{"compound": "La2NiO4", "space_group": "I4/mmm", "system": "(101) surface, ending in O over La, from the bulk band edges", "method": "r2SCAN+U", "surface electron affinity [eV]": 1.9}
{"compound": "URb₂As₂S₆", "space_group": "C2/m, no. 12", "method": "r2SCAN+rVV10", "energy above the convex hull [meV/atom]": 94, "cohesive energy of the solid [eV/atom]": 3.90, "crystallographic density Dx [g/cm^3]": 3.86, "formation energy per atom including spin-orbit coupling [eV/atom]": -0.978}
{"compound": "Fe₂Ba₂OSe₂F₂", "space_group": "I4/mmm, no. 139", "method": "PBEsol+SOC", "magnetization M [μ_B/atom]": 0.9}
{"compound": "TiZrY", "space_group": "Pmmn, no. 59", "method": "r²SCAN", "mean Bader effective charge QB of Y [e]": 0.91, "mean Bader effective charge QB of Zr [e]": -1.17, "mean Bader effective charge QB of Ti [e]": 0.26}
{"compound": "delafossite silver aluminate", "space_group": "R-3m, no. 166", "system": "(0001) in-plane biaxial strain of +1.6%", "method": "HSE06", "calculated minimum direct band gap [eV]": 4.226}
{"compound": "Bi₂ZnK₄", "space_group": "C222₁, no. 20", "method": "r2SCAN+rVV10", "crystallographic density Dx [g/cm^3]": 3.81}
{"compound": "strontium lanthanum aluminate", "space_group": "P2₁2₁2₁, no. 19", "method": "PBEsol ΔSCF, scaled to measurement", "estimated energy of the first Ce³⁺ 4f–5d absorption band [eV]": 3.31}
{"compound": "Bi₃Ca", "space_group": "Cmcm, no. 63", "method": "r2SCAN+rVV10", "average Bader volume of Ca [Å^3]": 15.5, "average Bader volume of Bi [Å^3]": 36.7}
{"compound": "ScLuSb₂", "space_group": "R-3m, no. 166", "method": "r²SCAN", "V/N [Å^3/atom]": 27}
{"compound": "CoSbO₄", "space_group": "Cmmm, no. 65", "method": "r2SCAN+U", "bulk elastic modulus [GPa]": 239}
{"compound": "Ga₂MgBa₂P₄", "space_group": "C2/m, no. 12", "method": "r2SCAN + SOC", "remark": "The undoped crystal's own electrons and holes change the coefficient by 10 μV/K or more up to 10¹⁹ per cm³ at 600 K and up to 10²⁰ at 900 K, and the second set's often at heavier doping and lower temperature too. Those values, of which some even have their sign reversed, hang on the gap, and on giving electrons and holes the same relaxation time. r2SCAN usually makes a gap too narrow. HSE06 gives these bands a gap of 0.91 eV", "lowest principal conductivity over scattering time at 300 K without doping [×10¹⁸ per Ω m s]": 5.6e-05, "lowest principal conductivity over scattering time at 600 K without doping [×10¹⁸ per Ω m s]": 0.024, "lowest principal conductivity over scattering time at 900 K without doping [×10¹⁸ per Ω m s]": 0.20}
{"compound": "GaAsSSe₃", "space_group": "P1, no. 1", "method": "PBEsol", "effective mass of electrons [m_0]": 0.52}
{"compound": "AlB2-type Ni₂Th(10-12)", "system": "non-spin-polarized", "method": "r²SCAN", "specific surface energy [J/m²]": 1.6}
{"compound": "Th₂CeS₃", "space_group": "P-3m1, no. 164", "method": "r²SCAN", "absorption length at 30.4 nm (TDDFT) [nm]": 24.4, "absorption length at 58.4 nm (TDDFT) [nm]": 9.9, "reflectivity at 30.4 nm (TDDFT) [%]": 1.58, "reflectivity at 58.4 nm (TDDFT) [%]": 7.6}
{"compound": "BaMnP₂O₈", "space_group": "C2/m, no. 12", "method": "r2SCAN+U", "energy above the convex hull [meV/atom]": 0.0, "crystallographic density Dx [g/cm^3]": 4.05}
{"compound": "wurtzite gallium antimonide", "space_group": "P6₃mc, no. 186", "method": "r2SCAN+rVV10", "average vibrational frequency of the gallium atoms [cm^-1]": 166, "average vibrational frequency of the antimony atoms [cm^-1]": 129}
{"compound": "BiSI", "space_group": "C2/m", "method": "r2SCAN+D3(BJ)", "wavenumber of the lowest-lying optical phonon at the Brillouin zone centre (negative if imaginary) [cm^-1]": 41.71}
{"compound": "Lu₂NS", "space_group": "P6₃/mmc, no. 194", "method": "Ziman's formula (on r2SCAN's electron-phonon coupling, with PBEsol's spin-orbit correction)", "temperature coefficient of the phonon-limited resistivity at 300 K (r2SCAN, with any spin-orbit correction) [% per K]": 0.400}
{"compound": "tetragonal Zr₃GeO₈(001) with a tetragonal ZnP₂(001) overlayer", "method": "r2SCAN+rVV10 with HSE06 band edges", "valence band offset Ev(ZnP₂) − Ev(Zr₃GeO₈) [eV]": 3.30, "conduction band offset Ec(ZnP₂) − Ec(Zr₃GeO₈) [eV]": -0.29}
{"compound": "Fe10GaAl5", "space_group": "I422", "method": "r²SCAN", "mean Bader effective charge QB of Fe [e]": -0.60, "mean Bader effective charge QB of Ga [e]": -1.12, "mean Bader effective charge QB of Al [e]": 1.43}
{"compound": "W3NiRh4", "space_group": "I4/mmm", "method": "r²SCAN", "average imaginary part of the interband relative permittivity (800–2500 nm)": 54}
{"compound": "SrSeO3", "space_group": "P21/m", "system": "interstitial Li, in the growth that favours it most", "method": "r2SCAN with HSE06 band edges", "remark": "further charges may be stable", "ΔEf(q = +1) with the Fermi energy at the VBM [eV]": -1.86, "ΔEf(q = 0) with the Fermi energy at the VBM [eV]": 2.09}
{"compound": "glassy 34.2In₂O₃·36.2SiO₂·29.5GeO₂", "method": "r2SCAN+rVV10", "remark": "a learned potential made the glass", "Cahill–Pohl κ_min at 300 K [W m-1 K-1]": 0.91, "high-temperature limit of the Cahill-Pohl minimum thermal conductivity [W m-1 K-1]": 1.0, "longitudinal wave velocity [km/s]": 4.94, "transverse speed of sound [km/s]": 2.56}
{"compound": "Si₂SeS₃", "space_group": "Cm, no. 8", "system": "Ni-for-Si substitution", "method": "r2SCAN+rVV10 with HSE06 band edges", "number of unpaired electrons (q = -2)": 2}